Computed values

Within HSEsol, AsTeSe₂ [P1] is found to have an average volume per atom of 34 Å3/atom.
Within r2SCAN meta-GGA, Y2ScAlN [P4/mmm] is found to have a dNN(Sc–N) of 2.22 Å, a dNN(Y–N) of 2.38 Å and a dNN(Y–Al) of 3.26 Å.
Within r²SCAN+rVV10 with HSE06 band edges, Se on the Zn site (SeZn) in Zn₃TeSe₂ [Cc] (site 4a: 0.03 0.41 0.02) is found to have a charge-state transition level (+/2+) referenced to the VBM of 0.09 eV, a charge-state transition level (+/2+) under the CBM of 2.18 eV, a charge-state transition level (0/+) referenced to the VBM of 0.60 eV, a charge-state transition level (0/+) under the CBM of 1.67 eV, a charge-state transition level (-/0) referenced to the VBM of 1.47 eV and a charge-state transition level (-/0) under the CBM of 0.81 eV.
BiGaAl₂S₆ [C2/c] was studied in r²SCAN+rVV10, where its ω_max equals 555 cm^-1, its frequency of the highest longitudinal optical (LO) mode at the Γ point equals 555 cm^-1, its average phonon frequency equals 235 cm^-1, its first-moment Debye temperature equals 451 K, its widest phononic band gap equals 39 cm^-1 and its ZPE equals 43.7 meV atom⁻¹.
Within r2SCAN meta-GGA, the TiB₂/6H-SiC(0001) metal-semiconductor junction is found to have an energy per unit interface area of 1.46 J m⁻².
Heusler Fe₂CrSi was studied in r2SCAN meta-GGA, where its mean Bader atomic volume of iron equals 11.2 Å³, its mean Bader atomic volume of chromium equals 8.9 Å³ and its mean Bader atomic volume of silicon equals 11.5 Å³.
Within r²SCAN with HSE06 band edges, interstitial S in Bi3In5S12 [C2/m] (in the growth that favours it most) (remark: further charges may be stable) is found to have a ΔEf(q = +5) with the Fermi energy at the VBM of -3.28 eV, a ΔEf(q = +4) with the Fermi energy at the VBM of -2.73 eV, a ΔEf(q = +3) with the Fermi energy at the VBM of -2.02 eV, a ΔEf(q = +2) with the Fermi energy at the VBM of -1.40 eV, a ΔEf(q = +1) with the Fermi energy at the VBM of 0.28 eV and a ΔEf(q = 0) with the Fermi energy at the VBM of 1.22 eV.
Fe₆CoRh₄Ga [P2/m] was studied in r2SCAN meta-GGA, where its theoretical density equals 9.40 g/cm³, its cohesive energy equals 5.06 eV/atom and its density of states at the Fermi energy equals 0.32 per eV per atom.
Co₂Pt [Cmcm] was studied in r2SCAN meta-GGA, where its theoretical density equals 13.84 g/cm³, its E_hull (compound itself excluded from the hull) equals 38 meV atom⁻¹, its cohesive energy equals 5.13 eV/atom and its density of states at the Fermi energy equals 0.74 per eV per atom.
Within r²SCAN+rVV10, ε-GaSe(0001) on TiO₂(110) (P4₂/mnm) is found to have a work of separation of 0.266 J m⁻², a minimum interfacial distance of 3.06 Å and an interface dipole barrier of -0.123 eV.
amorphous Hf₀.₉Mg₀.₁O₁.₉/Ge was studied in r2SCAN meta-GGA (remark: a learned potential made the glass; this method failed its lab check), where its density of the dielectric equals 8.674 g/cm³ and its insulator ε∞ equals 4.077.
Within r2SCAN meta-GGA, Bi substituting for Ti in LiNbO3-type ZnTiO3 [R3c] (1 in 8) is found to have a net spin magnetic moment per cell of 1 μB and a maximum local spin moment of 0.142 μB.
Within r2SCAN meta-GGA, Sr₅Cd₄In [P4/mmm] is found to have a real dielectric function ε1(633 nm) of -6.1 and an Im(ε) at 633 nm of 13.
Co(0001)/TiO₂(110) (rutile structure) was studied in r²SCAN+rVV10, where its separation between the metal and substrate slabs equals 1.55 Å.
La₂Ag₂O₅ [C2/m] was studied in HSE06 hybrid DFT (remark: doubtful: it includes the strain energy of another functional's geometry), where its enthalpy of formation equals -1.9 eV/atom.
Ba2Ru3O10 [C2/m] was studied in r2SCAN meta-GGA, where its RMS atomic displacement (Ba, a axis, 298 K) equals 0.090 Å, its root-mean-square displacement of barium atoms along b at 298 K equals 0.088 Å, its u_rms,∥c(Ba, 298 K) equals 0.087 Å, its RMS atomic displacement (Ru, a axis, 298 K) equals 0.056 Å, its root-mean-square displacement of ruthenium atoms along b at 298 K equals 0.067 Å and its u_rms,∥c(Ru, 298 K) equals 0.064 Å.
cubic SnTe(100) on tetragonal K₂MgH₄(001) was studied in r²SCAN+rVV10, where its work of separation equals 0.276 J m⁻², its minimum interfacial distance equals 3.22 Å and its interface dipole barrier equals 0.966 eV.
Within r2SCAN meta-GGA, substitutional Ga on the Hf site adjacent to substitutional Mg on the Hf site (GaHf–MgHf) in HfZrO₄ [Pc] (ordered mixed crystal) (remark: some electrons of Ga_Hf–Mg_Hf(-5) may be the host's own; Ga_Hf–Mg_Hf(-5) may not be converged; the host may rearrange around Ga_Hf–Mg_Hf(-5)) is found to have a charge-state transition level (5-/3-) referenced to the VBM of 4.74 eV.
Cd₂P₂Se₆ [C2/m] was studied in r²SCAN+rVV10, where its electron effective mass in a direction tilted 4 degrees from the perpendicular to the ab plane equals 0.66 mₑ and its effective electron mass m*e (⊥ to that direction) equals 0.17 mₑ.
Within r2SCAN meta-GGA, NbCo₂Ag [Fm3̄m] is found to have a DOS within ~0.2 eV of EF of 0.417 states/eV per atom and a mean Fermi speed of 3.280 10⁵ m/s.
Within PBEsol + spin-orbit coupling, alpha-Ta2C [P-3m1] is found to have a Drude plasma frequency of 2.5 eV, an rms Fermi velocity of 0.40 ×10⁶ m/s, a logarithmic average phonon frequency ω_log of 20 meV, an Allen–Dynes root-mean-square phonon frequency ω2 of 36 meV, a λ⟨(ħω)²⟩ of 210 meV² and a phonon energy at which the cumulative electron-phonon coupling λ(ω) reaches half its total of 18 meV.
Within r2SCAN meta-GGA, Ca₃Au₂Ga₇ [R3̄m] is found to have a reflectance at 450 nm of 59 %, a reflectance at 550 nm of 67 %, a reflectance at 633 nm of 69 % and a reflectance at 650 nm of 68 %.
Within r²SCAN+rVV10, GaGeBi₂ [P3m1] is found to have a theoretical density of 7.65 g/cm³, an E_hull (compound itself excluded from the hull) of 62 meV atom⁻¹, a cohesive energy of 2.98 eV/atom and a density of states at the Fermi energy of 0.14 per eV per atom.
BaAgIn₂Sn [I4mm] was studied in r2SCAN meta-GGA, where its C11 equals 68.1 GPa, its C12 equals 34.0 GPa, its C13 equals 33.7 GPa, its C33 equals 79.4 GPa, its C44 equals 27.5 GPa and its C66 equals 25.0 GPa.
Substitutional Mg on the Cu site (MgCu) in Cu₃AsS₄ [Pmn2₁] (2a site (0, 0.16, 0), most favorable growth conditions for the defect) was studied in r²SCAN with HSE06 band edges (remark: further charges may be stable), where its midgap formation energy equals 0.90 eV.
H in an interstitial position (Hᵢ) in CdSbS₂Cl [Pnma] was studied in r²SCAN with HSE06 band edges, where its zero-phonon line for hole capture in charge state -1 equals 1.42 eV and its classical hole capture barrier (q = -1) equals 0.03 eV.
Sr₂AuP [R3m] was studied in PET-OMat-S (machine-learned potential), where its average volume per atom equals 32 Å3/atom.
Within r²SCAN on a learned potential's paths, O vacancy migration in Sr₂CuO₃ [Immm] (ion charge: -2, path: the easiest) is found to have a diffusion energy barrier of 1.59 eV.
As measured, Ni2SiO4 (Pnma) has an ordered moment of 2.08 μB (for Ni, the larger of two sites' moments, at 2 K, by neutron diffraction, on a powder). Within r²SCAN+U, liebenbergite (Ni₂SiO₄) is found to have a largest local moment of 1.72 μB, a saturation magnetisation μ_0M_s of 0.00 T and a min(E_non-FM) − EFM of -4 meV per magnetic atom.
Ca₆Ga₂Ge [Immm] was studied in r2SCAN meta-GGA, where its energy above the hull (EAH) equals 94 meV atom⁻¹, its cohesive energy equals 2.87 eV/atom and its theoretical density equals 2.80 g/cm³.
FeUO4 [Pca21] was studied in r²SCAN+U (remark: without LO-TO splitting), where its highest Γ-point phonon frequency equals 735 cm^-1.
Within r2SCAN meta-GGA, RbCrVS3 [P21/m] is found to have a me* (DOS) of 7.8 mₑ, an effective density of states for electrons at room temperature of 5.5e+20 cm^-3, a spacing of the two lowest conduction bands in the spin channel of the CBM of 0.01 eV, a mh* of 1.8 mₑ, a mh* (DOS) of 3.3 mₑ and an effective valence band density of states (300 K) of 1.5e+20 cm^-3.